formula  symmetry  case  experiment  functional  remark  result
TiVGe  Pmmn  -  -  HSE06  -  density of states within about 0.2 eV of the Fermi level 0.405 states/eV per atom
Ta2CrS5Se  Cm  sheet, 1 layer  -  rVV10  -  density of states within about 0.2 eV of the Fermi level 0.473 states/eV per atom; spin polarisation near the Fermi level -95.61 %; largest spin moment on one atom 1.744 μB
Ti₂NbMoC₃  Cm  -  -  PBEsol  -  density of states within about 0.2 eV of the Fermi level 0.410 states/eV per atom
Sc₄SbTe₄  C2/m  -2% [001] uniaxial strain  -  LDA  -  density of states within about 0.2 eV of the Fermi level 0.314 states/eV per atom; energy relative to the unstrained cell 2.230 meV/atom; uniaxial stress, positive in tension -1.407 GPa
InGa₂BAs₄  R3m  -  -  PBEsol  -  density of states within about 0.2 eV of the Fermi level 0.039 states/eV per atom
ZnRhSi₂  P4/nmm  -  -  PBEsol  -  density of states within about 0.2 eV of the Fermi level 0.301 states/eV per atom
IrB  Cmcm  -  -  vdW-DF-cx  -  density of states within about 0.2 eV of the Fermi level 0.200 states/eV per atom; mean Fermi velocity 5.897 10⁵ m/s
Sc₂Se  P6₃mc  -  -  PBEsol  -  density of states within about 0.2 eV of the Fermi level 1.013 states/eV per atom
ScTi4Tl5  P4/mmm  -  -  r2SCAN  doubtful: the cells may be in different spin or electronic states, so their differences needn't come from the stated change  density of states within about 0.2 eV of the Fermi level 0.788 states/eV per atom
BaSnBi₂  -  (001) film, roughly 9 angstroms thick, using the ordered phase's crystallographic axes, outermost bismuth atoms replaced by phosphorus  -  rev-vdW-DF2  doubtful: the cells may differ in a second way, such as a distortion that only some of them made, so their differences needn't come from the stated change  density of states within about 0.2 eV of the Fermi level 0.609 states/eV per atom
Ca₂Zn₃  Immm  -  -  r2SCAN+D4  -  density of states within about 0.2 eV of the Fermi level 0.538 states/eV per atom
TaOsAgO₆  P312  -  -  LDA  -  density of states within about 0.2 eV of the Fermi level 0.596 states/eV per atom; spin polarisation near the Fermi level 4.91 %; largest spin moment on one atom 0.671 μB
L12 Fe₃Ga  -  [001]–[110] shear strain: +4.5%  unstrained Fe3Ga (Fm-3m): ordered moment 1.7 μB (for Fe)  vdW-DF-cx  -  density of states within about 0.2 eV of the Fermi level 0.571 states/eV per atom; mean Fermi velocity 2.650 10⁵ m/s; spin polarisation near the Fermi level -5.94 %; largest spin moment on one atom 2.303 μB; energy relative to the unstrained cell 9.731 meV/atom; shear stress 5.926 GPa
TaWS₂Te₂  P3m1  -  -  LDA  -  density of states within about 0.2 eV of the Fermi level 0.567 states/eV per atom
Pd₂AuTe₆  P3̄1m  -2.4% (0001) biaxial strain  -  r2SCAN  doubtful  density of states within about 0.2 eV of the Fermi level 0.502 states/eV per atom
Co₃PdPt₂  Amm2  -  -  HISS  -  density of states within about 0.2 eV of the Fermi level 0.274 states/eV per atom; spin polarisation near the Fermi level -20.06 %; largest spin moment on one atom 2.452 μB
WCoRu₃  Cm  +1% strain along the [001] axis, no transverse cell relaxation  -  vdW-DF  -  density of states within about 0.2 eV of the Fermi level 1.024 states/eV per atom
ZrP₂  P6/mmm  -  -  HSE06  -  density of states within about 0.2 eV of the Fermi level 0.481 states/eV per atom; mean Fermi velocity 8.691 10⁵ m/s
SnGe₂  P3̄m1  +0.5% (0001) biaxial strain  -  PBEsol  -  density of states within about 0.2 eV of the Fermi level 0.063 states/eV per atom; energy relative to the unstrained cell 0.526 meV/atom; mean in-plane stress, positive in tension 0.615 GPa
Cu₂Zn₃O₅  R3m  -  -  HSEsol  -  density of states within about 0.2 eV of the Fermi level 0.279 states/eV per atom
LaIrCoO₆  P312  at 8 GPa  -  optB88-vdW  -  density of states within about 0.2 eV of the Fermi level 0.588 states/eV per atom; spin polarisation near the Fermi level 5.15 %; largest spin moment on one atom 0.848 μB
Au₅Se  P6̄2m  -  -  MS2  -  density of states within about 0.2 eV of the Fermi level 0.177 states/eV per atom
Pt₂Al₃  P6₃/mmc  at 6 GPa  -  HSE06  -  density of states within about 0.2 eV of the Fermi level 0.334 states/eV per atom
Nb₆Mo₅Ru (001)  Immm  13.5-Å-thick slab  -  rev-vdW-DF2  -  density of states within about 0.2 eV of the Fermi level 0.750 states/eV per atom